First-principles data

[r2SCAN with spin–orbit coupling] C18H18ClN3O4 [P1, #1]: r²SCAN energy gap with spin-orbit interaction = 3.22 eV
[HSE06 hybrid DFT] C12H8Br2O [Ccc2, #37]: calculated VBM–CBM gap = 4.19 eV
[r2SCAN+rVV10] PtSn2Se2 (platinum tin selenide) [Pca21, #29]: energy per unit area required to peel a layer from the bulk = 26.2 meV/Å², exfoliation energy per unit area without the van der Waals term = 6.9 meV/Å²
[r2SCAN+U shifted to the HSE06 gap] K3AgCo2F9 (potassium silver cobalt fluoride) [C2/m, #12]: calculated absorption onset relative to the band gap = 0.09 eV, direct-transition absorption onset at α = 10 × 10⁴ cm⁻¹ = 1.69 eV, α_dir(589 nm) = 16 per μm, ideal PCE at 0.5 μm absorber thickness (direct transitions only) = 27.5 %
[EAM (force field)] Pd5PtAl2 intermetallic [I4/mmm, #139]: bulk modulus = 157 GPa
[r2SCAN meta-GGA] Ba2Mg3AuSn4 intermetallic [P-4m2, #115]: Sn 5p electron count per atom (filled states) = 3.7, occupied Sn 5p band center relative to the Fermi level = -2.07 eV
[rSCAN] SrPd2ZnAl intermetallic [I-4m2, #119]: atomic volume = 20.0 Å3/atom
[r2SCAN+rVV10] C11H9CuN2O6P [P-1]: E_above_hull = 196 meV/atom, cohesive energy = 5.20 eV atom⁻¹, crystallographic density Dx = 2.06 g/cm³
[r2SCAN meta-GGA] NdNi2As2 (neodymium nickel arsenide) [I4/mmm, #139], (103)-oriented surface, top layer Ni, then As: work function φ = 3.94 eV
[r2SCAN meta-GGA] Hf3Ir2Si3 (hafnium iridium silicide) [Cmcm, #63], 193Ir Mössbauer spectrum: Ir isomer shift δ (vs. Ir metal) = 0.23 mm/s
[r2SCAN+rVV10] TaN-terminated Ta2N(−12−11)–Sb(0001) interface: interfacial cleavage energy = 1.50 J/m^2, interface spacing = 2.29 Å
[r2SCAN meta-GGA] NbW3GeSi7 [P4mm, #99]: formation energy per atom = -0.30 eV atom⁻¹
[r2SCAN meta-GGA] Mg5CdS6 (magnesium cadmium sulfide) [C2/m, #12]: vibrational free energy F_vib at T = 50 K = 39 meV/atom, vibrational free energy F_vib at T = 100 K = 37 meV/atom, vibrational free energy F_vib at T = 200 K = 23 meV/atom, vibrational free energy F_vib at T = 298 K = 0.0 meV/atom, vibrational free energy F_vib at T = 600 K = -114 meV/atom, vibrational free energy F_vib at T = 1000 K = -325 meV/atom
[HSE06 with r2SCAN's spin-orbit shift] CdPSe3/In2Se3-tet heterobilayer: calculated Eg(In2Se3-tet) = 1.504 eV, calculated Eg(CdPSe3) = 2.368 eV
[r2SCAN meta-GGA] LaAlIrO6 (lanthanum aluminum iridium oxide) [P-31c, #163]: atomic volume = 12.8 Å3/atom
[r2SCAN shifted to the HSE06 gap] KTaSi3O9 [P-6c2]: static index of refraction (electronic only) = 1.65, ε∞ = 2.71, optical constant n at 589 nm = 1.67, zero-frequency electronic birefringence Δn(0) = 0.026, refractive-index anisotropy at 589 nm = 0.029, Abbe number Vd = 50
[r2SCAN meta-GGA] K4OsO4 (potassium osmium oxide) [I4/m, #87]: E_above_hull = 0.0 meV/atom, cohesive energy = 4.02 eV atom⁻¹, crystallographic density Dx = 4.18 g/cm³, E_form (SOC) = -1.471 eV atom⁻¹
[r2SCAN+rVV10] Sc5AsTe5 [C2/m, #12]: atomic volume = 26.1 Å3/atom
[r2SCAN meta-GGA] CsZnRhF6 (cesium zinc rhodium fluoride) [Imma, #74]: F 2p electron count per atom (filled states) = 5.7, centroid of the occupied F 2p PDOS (E_VBM = 0) = -4.28 eV
[HSE06+BSE] PbB2ZrO6 [R-3, #148], at p = 4 GPa: electron–hole binding energy of the lowest direct excitonic state = 0.638 eV, spectral position of the lowest-energy bright exciton = 4.958 eV, n_BSE(589 nm) = 2.151
[HSE06 hybrid DFT] Ru-1212 (RuCu2EuSr2O8) [P4/mmm, #123]: calculated VBM–CBM gap = 1.24 eV
[HSE06 hybrid DFT] monoclinic ScSr2SbO6, Sc_Sb: transition level ε(0/2-) measured from the VBM = 1.15 eV, transition level ε(0/2-) measured down from the CBM = 4.56 eV
[r2SCAN meta-GGA] L21 AlVCo2: maximum local magnetic moment = 1.12 μ_B, saturation magnetization = 0.50 T, magnitude of the spin polarisation P at the Fermi energy = 100 %, energy of the lowest non-ferromagnetic order relative to the ferromagnetic state = 105 meV per magnetic atom [observed: ordered moment = 0.92 μB (for Co), saturation moment per atom = 0.4875 μB]
[rev-vdW-DF2] MoWS2Se2 [C2/m, #12] (remark: doubtful: it includes the strain energy of another functional's geometry): formation energy per atom = -0.78 eV atom⁻¹
[r2SCAN meta-GGA] Sr2MnPd4As3 (strontium manganese palladium arsenide) [P-4m2, #115]: As 4p electron count per atom (filled states) = 4.0, occupied As 4p band center relative to the Fermi level = -3.58 eV
[r2SCAN meta-GGA] IrK2Br2F4 [C2/m, #12]: Ir magnetic moment = 0.53 μ_B, F magnetic moment = 0.06 μ_B
[r2SCAN meta-GGA] La8Mg2Al intermetallic [C2/m, #12]: electric field gradient (EFG) Vzz at magnesium nuclei = 0.20 ×10²¹ V/m², magnesium electric field gradient (EFG) asymmetry parameter = 0.82, Mg quadrupolar coupling constant CQ (absolute value) = 0.948 MHz, maximum magnesium nuclear quadrupole resonance (NQR) frequency = 0.258 MHz, electric field gradient (EFG) Vzz at aluminum nuclei = 0.49 ×10²¹ V/m², aluminum electric field gradient (EFG) asymmetry parameter = 0.90
[r2SCAN meta-GGA] MgPa2S5 [Pbam]: first-neighbor distance r(Mg–S) = 2.53 Å, first-neighbor distance r(Pa–S) = 2.77 Å
[r2SCAN+rVV10] Fm-3m Ir(100) on Fm-3m SnF3(100) (remark: this method failed a lab check: work of separation): work of separation (WoS) = 0.550 J/m^2
[r2SCAN+rVV10 shifted to the HSE06 gap] Bi3AlS6 [Cmc21]: static index of refraction (electronic only) = 3.19, ε∞ = 10.2, optical constant n at 589 nm = 3.73, zero-frequency electronic birefringence Δn(0) = 0.065, refractive-index anisotropy at 589 nm = 0.073, direct-transition absorption onset at α = 1 × 10⁴ cm⁻¹ = 2.45 eV
[r2SCAN meta-GGA] DyAl3C3 [P63/mmc] (remark: 4f levels left out): E_above_hull = 0.0 meV/atom, crystallographic density Dx = 5.31 g/cm³
[r2SCAN meta-GGA] La3GaO6 (lanthanum gallium oxide) [Cmc21, #36], at T = 300 K: κL along a = 3.0 W m⁻¹ K⁻¹, lattice thermal conductivity along [010] = 2.5 W m⁻¹ K⁻¹, κL along c = 4.2 W m⁻¹ K⁻¹